{"compound": "ordered CaS0.2Se0.8", "space_group": "Immm", "method": "DFT (PBEsol)", "lowest ω_opt(Γ) (< 0 if imaginary) [cm^-1]": 78.62, "linear CTE α_avg (300 K) [×10⁻⁶ K⁻¹]": 14.35, "overall Grueneisen parameter (T = 300 K)": 1.457, "heat capacity at constant pressure (300 K) [J/(mol K)]": 48.18, "entropy at 298.15 K [J/(mol K)]": 67.62, "orientationally averaged electronic relative permittivity εr,∞": 5.720}
{"compound": "CoSi", "space_group": "Pnma", "system": "(100) surface, 5.3 Å film", "method": "PBEsol+DMFT", "Sommerfeld constant [mJ/(mol K²)]": 28.40}
{"compound": "LiPdH", "space_group": "P4/mmm", "method": "r2SCAN meta-GGA", "convex hull distance ΔE_hull [meV atom⁻¹]": 17, "cohesive energy [eV per atom]": 3.07, "total DOS at the Fermi energy [per eV per atom]": 0.14, "Sommerfeld parameter γ from the bare DOS at EF [mJ/(mol K²)]": 0.99, "D_calc [g/cm^3]": 6.27}
{"compound": "Ca3PtIn3Ge2", "space_group": "P-62m", "method": "r2SCAN meta-GGA", "convex hull distance ΔE_hull [meV atom⁻¹]": 0.0, "cohesive energy [eV per atom]": 3.75, "total DOS at the Fermi energy [per eV per atom]": 0.25, "Sommerfeld parameter γ from the bare DOS at EF [mJ/(mol K²)]": 5.31, "D_calc [g/cm^3]": 6.49, "SOC-corrected formation energy [eV per atom]": -0.764}
{"compound": "nickel diphosphide (NiP2)", "space_group": "Pnnm", "method": "DFT (PBEsol)", "lowest ω_opt(Γ) (< 0 if imaginary) [cm^-1]": 163.1, "linear CTE α_avg (300 K) [×10⁻⁶ K⁻¹]": 7.038, "overall Grueneisen parameter (T = 300 K)": 1.293, "heat capacity at constant pressure (300 K) [J/(mol K)]": 63.39, "entropy at 298.15 K [J/(mol K)]": 59.19, "experiment": "NiP2 (C2/c): standard entropy = 73.3 J/(mol K) (298 K); NiP2 (cubic pyrite type, Pa-3): heat capacity = 66.96 J/(mol K) (ceramic, 303.64 K, calorimetry with 4He cooling)"}
{"compound": "TiMn", "space_group": "P4/nmm", "method": "PBEsol+DMFT", "Sommerfeld constant [mJ/(mol K²)]": 7.948}
{"compound": "TaNi6Cu5", "space_group": "P2/m", "method": "r2SCAN meta-GGA", "convex hull distance ΔE_hull [meV atom⁻¹]": 79, "cohesive energy [eV per atom]": 4.65, "total DOS at the Fermi energy [per eV per atom]": 0.42, "Sommerfeld parameter γ from the bare DOS at EF [mJ/(mol K²)]": 12.0, "D_calc [g/cm^3]": 10.33, "SOC-corrected formation energy [eV per atom]": -0.036}
{"compound": "Sc4Ir7Si6", "space_group": "Im-3m", "method": "r2SCAN meta-GGA", "heat capacity per unit mass at 300 K [kJ/(kg K)]": 0.231, "electronic heat capacity [J/(mol K)]": 5}
{"compound": "TiNbGaC", "space_group": "P-6m2", "method": "r2SCAN meta-GGA", "convex hull distance ΔE_hull [meV atom⁻¹]": 0.0, "cohesive energy [eV per atom]": 6.15, "total DOS at the Fermi energy [per eV per atom]": 0.31, "Sommerfeld parameter γ from the bare DOS at EF [mJ/(mol K²)]": 2.88, "D_calc [g/cm^3]": 6.62}
{"compound": "Cr5Co", "space_group": "Cmmm", "method": "PBEsol+DMFT", "Sommerfeld constant [mJ/(mol K²)]": 54.858}
{"compound": "melt-quenched amorphous Al–Y–Hf–O (24 at.% Al, 8.1 at.% Y, 6.6 at.% Hf and 61.3 at.% O)", "method": "r2SCAN+rVV10", "remark": "a learned potential made the glass", "S_vib(300 K) [k_B per atom]": 1.96, "E_ZPE [meV atom⁻¹]": 80.2}
{"compound": "Ag5Au7", "space_group": "C2/m", "method": "r2SCAN meta-GGA", "convex hull distance ΔE_hull [meV atom⁻¹]": 7, "cohesive energy [eV per atom]": 3.26, "total DOS at the Fermi energy [per eV per atom]": 0.24, "Sommerfeld parameter γ from the bare DOS at EF [mJ/(mol K²)]": 7.0, "D_calc [g/cm^3]": 15.25, "SOC-corrected formation energy [eV per atom]": -0.062}
{"compound": "Y2W2C3", "space_group": "C2/m", "system": "element: C", "method": "a learned potential, harmonic, on a structure that the potential relaxed and DFT didn't", "upper-to-lower edge frequency ratio of the lowest phonon band gap (machine-learning potential, 1 if no gap)": 1.97, "MLIP zero-point energy E_ZPE [meV atom⁻¹]": 63.6, "MLIP vibrational entropy S_vib at 298 K [J/(mol K)]": 147.7, "C phonon band center (MLIP) [cm^-1]": 566, "rms displacement of C along one axis at 298 K from a machine-learned potential [Å]": 0.063}
{"compound": "YSn3Se6", "space_group": "P21/m", "method": "r2SCAN+rVV10", "convex hull distance ΔE_hull [meV atom⁻¹]": 70, "cohesive energy [eV per atom]": 3.92, "total DOS at the Fermi energy [per eV per atom]": 0.28, "Sommerfeld parameter γ from the bare DOS at EF [mJ/(mol K²)]": 6.5, "D_calc [g/cm^3]": 5.87, "SOC-corrected formation energy [eV per atom]": -0.816}
{"compound": "Bi2In3S7", "space_group": "Cmc2_1", "method": "r2SCAN+rVV10", "convex hull distance ΔE_hull [meV atom⁻¹]": 124, "cohesive energy [eV per atom]": 3.40, "total DOS at the Fermi energy [per eV per atom]": 0.29, "Sommerfeld parameter γ from the bare DOS at EF [mJ/(mol K²)]": 8.3, "D_calc [g/cm^3]": 5.57, "SOC-corrected formation energy [eV per atom]": -0.475}
{"compound": "Ta3Ni2", "space_group": "I4/mmm", "method": "r2SCAN, harmonic", "ω_upper/ω_lower of the lowest phonon gap (r2SCAN, 1 if none)": 1, "zero-point energy (r2SCAN) [meV atom⁻¹]": 27.6, "r2SCAN vibrational entropy at 298 K [J/(mol K)]": 178.0}
{"compound": "B20 RhSi", "space_group": "P213", "method": "r2SCAN meta-GGA", "lowest ω_opt(Γ) (< 0 if imaginary) [cm^-1]": 113.0, "linear CTE α_avg (300 K) [×10⁻⁶ K⁻¹]": 9.120, "overall Grueneisen parameter (T = 300 K)": 2.354, "heat capacity at constant pressure (300 K) [J/(mol K)]": 45.18, "entropy at 298.15 K [J/(mol K)]": 50.54}
{"compound": "Nb3Fe4B7", "space_group": "Cmcm", "method": "r2SCAN meta-GGA", "convex hull distance ΔE_hull [meV atom⁻¹]": 28, "cohesive energy [eV per atom]": 6.34, "total DOS at the Fermi energy [per eV per atom]": 0.31, "Sommerfeld parameter γ from the bare DOS at EF [mJ/(mol K²)]": 10.2, "D_calc [g/cm^3]": 7.28}
{"compound": "La2RhPt7Ge", "space_group": "Amm2", "method": "r2SCAN meta-GGA", "convex hull distance ΔE_hull [meV atom⁻¹]": 8, "cohesive energy [eV per atom]": 6.09, "total DOS at the Fermi energy [per eV per atom]": 0.43, "Sommerfeld parameter γ from the bare DOS at EF [mJ/(mol K²)]": 11.2, "D_calc [g/cm^3]": 14.52, "SOC-corrected formation energy [eV per atom]": -0.881}
{"compound": "ScNb3Zr2", "space_group": "P-62m", "system": "on the lattice of ScHf3Zr2", "method": "PBEsol+DMFT", "Sommerfeld constant [mJ/(mol K²)]": 25.254}
{"compound": "CoNi3Cu2", "space_group": "P-3m1", "method": "PBEsol+DMFT", "Sommerfeld constant [mJ/(mol K²)]": 117.06}
{"compound": "CuSiSO2", "space_group": "Pmc21", "system": "at 2 GPa", "method": "PBEsol+DMFT", "Sommerfeld constant [mJ/(mol K²)]": 3.430}
{"compound": "Zr6CrAs2", "space_group": "P-62m", "system": "at 10 GPa", "method": "PBEsol+DMFT", "Sommerfeld constant [mJ/(mol K²)]": 17.280}
{"compound": "PaGe3", "space_group": "Pm-3m", "method": "r2SCAN meta-GGA", "convex hull distance ΔE_hull [meV atom⁻¹]": 0.0, "cohesive energy [eV per atom]": 4.91, "total DOS at the Fermi energy [per eV per atom]": 0.64, "Sommerfeld parameter γ from the bare DOS at EF [mJ/(mol K²)]": 6.00, "D_calc [g/cm^3]": 9.68, "SOC-corrected formation energy [eV per atom]": -0.413}
{"compound": "Mg2IrZn6", "space_group": "P4_2/mnm", "method": "r2SCAN meta-GGA", "convex hull distance ΔE_hull [meV atom⁻¹]": 118, "cohesive energy [eV per atom]": 2.30, "total DOS at the Fermi energy [per eV per atom]": 0.25, "Sommerfeld parameter γ from the bare DOS at EF [mJ/(mol K²)]": 5.40, "D_calc [g/cm^3]": 7.94, "SOC-corrected formation energy [eV per atom]": -0.143}
{"compound": "avogadrite (potassium tetrafluoroborate) (KBF4)", "method": "r2SCAN meta-GGA", "50 K vibrational entropy [J/(mol K)]": 23.4, "100 K vibrational entropy [J/(mol K)]": 60.0, "200 K vibrational entropy [J/(mol K)]": 114.0, "298 K vibrational entropy [J/(mol K)]": 154.2, "600 K vibrational entropy [J/(mol K)]": 238.8, "1000 K vibrational entropy [J/(mol K)]": 309.6, "experiment": "standard entropy = 152 J/(mol K) (298 K)"}
{"compound": "Y2AlSi", "space_group": "Pmc2_1", "method": "r2SCAN meta-GGA", "convex hull distance ΔE_hull [meV atom⁻¹]": 8, "cohesive energy [eV per atom]": 4.86, "total DOS at the Fermi energy [per eV per atom]": 0.39, "Sommerfeld parameter γ from the bare DOS at EF [mJ/(mol K²)]": 3.68, "D_calc [g/cm^3]": 4.12}
{"compound": "KCr4O8", "space_group": "I4/m", "method": "r2SCAN+U", "convex hull distance ΔE_hull [meV atom⁻¹]": 8, "total DOS at the Fermi energy [per eV per atom]": 0.22, "Sommerfeld parameter γ from the bare DOS at EF [mJ/(mol K²)]": 6.8, "D_calc [g/cm^3]": 4.43}
{"compound": "Ti2MnNiIr2Ga2", "space_group": "P-4m2", "method": "r2SCAN meta-GGA", "convex hull distance ΔE_hull [meV atom⁻¹]": 44, "cohesive energy [eV per atom]": 5.32, "total DOS at the Fermi energy [per eV per atom]": 0.36, "Sommerfeld parameter γ from the bare DOS at EF [mJ/(mol K²)]": 6.88, "D_calc [g/cm^3]": 10.93, "SOC-corrected formation energy [eV per atom]": -0.672}
{"compound": "CuVO3", "space_group": "Pnma", "method": "r2SCAN+U, harmonic, at constant volume", "r2SCAN+U harmonic constant-volume heat capacity at 298 K [J/(mol K)]": 95.0}
{"compound": "Y8As4S3", "space_group": "C2/m", "method": "r2SCAN meta-GGA", "convex hull distance ΔE_hull [meV atom⁻¹]": 27, "cohesive energy [eV per atom]": 5.44, "total DOS at the Fermi energy [per eV per atom]": 0.45, "Sommerfeld parameter γ from the bare DOS at EF [mJ/(mol K²)]": 15.9, "D_calc [g/cm^3]": 5.05}
{"compound": "HfWB2", "space_group": "Amm2", "method": "r2SCAN meta-GGA", "convex hull distance ΔE_hull [meV atom⁻¹]": 99, "cohesive energy [eV per atom]": 7.38, "total DOS at the Fermi energy [per eV per atom]": 0.15, "Sommerfeld parameter γ from the bare DOS at EF [mJ/(mol K²)]": 1.40, "D_calc [g/cm^3]": 14.01, "SOC-corrected formation energy [eV per atom]": -0.699}